PaSc in #166 / r2SCAN+rVV10 / volume: 24.0 A^3/atom
Sc$_{2}$Ti$_{7}$Mo$_{3}$N$_{15}$ in #12, no spin / DFT-r2SCAN / volume: 10.1 A^3/atom
CaLaAuCu in Amm2 / DFT-PBEsol / volume: 24.6 A^3/atom
RbGeBiI$_{6}$ in #149 / PET-OMat-S+D3(BJ) (machine-learned potential) / volume: 45.0 A^3/atom
W$_{5}$Mo in #12 / DFT-r2SCAN / volume: 15.9 A^3/atom
Ca2SnSiAs4 in I-4 / HISS / volume: 26.8 A^3/atom
Zr4Pt4SnGeSi2 in Pm, -1.2% uniaxial strain along [001] / DFT-PBEsol / volume: 19.4 A^3/atom
VCoGe in Pnma / DFT-r2SCAN / volume: 13.0 A^3/atom
LaMgBi$_{2}$ in #123 / r2SCAN+rVV10 / volume: 29.2 A^3/atom
Zn$_{2}$SiTe$_{4}$ in #121 / DFT-PBEsol / volume: 29.3 A^3/atom
V$_{5}$Cr in #194 / DFT-r2SCAN / volume: 13.3 A^3/atom
InMoO$_{6}$ in #3 / r2SCAN+rVV10 / volume: 15.2 A^3/atom
CaPd$_{4}$Ga$_{6}$ in #187 / DFT-PBEsol / volume: 16.7 A^3/atom
ScPtNiSn in F-43m / PET-OMat-S (machine-learned potential) / volume: 16.8 A^3/atom
Cs$_{2}$RhSe$_{2}$ in #71 / r2SCAN+rVV10 / volume: 31.5 A^3/atom
ordered InAs$_{0.4}$Sb$_{0.6}$ in #160, +1.5% biaxial strain in the (11-20) plane / r2SCAN+D4 / volume: 32.8 A^3/atom
Ni$_{2}$GaSi$_{3}$ in #160 / DFT-r2SCAN / volume: 13.3 A^3/atom
MgHfPd$_{2}$Cu$_{2}$Al$_{2}$ in #115 / DFT-r2SCAN / volume: 15.1 A^3/atom
Cd$_{3}$Hg$_{5}$S$_{4}$Se$_{4}$ in #156 / DFT-PBEsol / volume: 26.8 A^3/atom
HfVFe in #38 / DFT-r2SCAN / volume: 15.3 A^3/atom
Na3Pu3TaS8 in R-3m / DFT-r2SCAN / volume: 24.3 A^3/atom
Na$_{2}$USnSe$_{4}$ in #10 / r2SCAN+rVV10 / volume: 26.3 A^3/atom
CoTiO3 in R-3 / r2SCAN+U / volume: 10.3 A^3/atom [observed: volume = 10.31 Å³/atom (diffraction)]
Mg$_{7}$Mn$_{5}$V$_{4}$O$_{16}$ in #160 / r2SCAN+U / volume: 10.0 A^3/atom
Y2CClF in P3m1 / r2SCAN+rVV10 / volume: 17.9 A^3/atom
Zn$_{4}$SeTe$_{2}$S in #8 / DFT-PBEsol / volume: 24.2 A^3/atom
K3Cu2SiAs3 in P-62m / r2SCAN+rVV10 / volume: 24.3 A^3/atom
ZnAl$_{2}$SeTe$_{3}$ in #1 / MACE-MPA-0 (machine-learned potential) / volume: 30.2 A^3/atom
In$_{3}$Ga$_{3}$Sb$_{2}$P$_{4}$ in #8, -0.8% biaxial strain in the (001) plane / CHGNet 0.3.0+D3(BJ) (machine-learned potential) / volume: 24.6 A^3/atom
ordered Cs$_{0.5}$Li$_{0.5}$I in #129 / PET-OMat-S (machine-learned potential) / volume: 43.3 A^3/atom
SrFe$_{2}$O$_{6}$ in #162 / SevenNet-l3i5 (machine-learned potential) (remark: not the ground state) / volume: 13.0 A^3/atom
Zr2PdSb3 in P-4m2 / SCAN / volume: 22.1 A^3/atom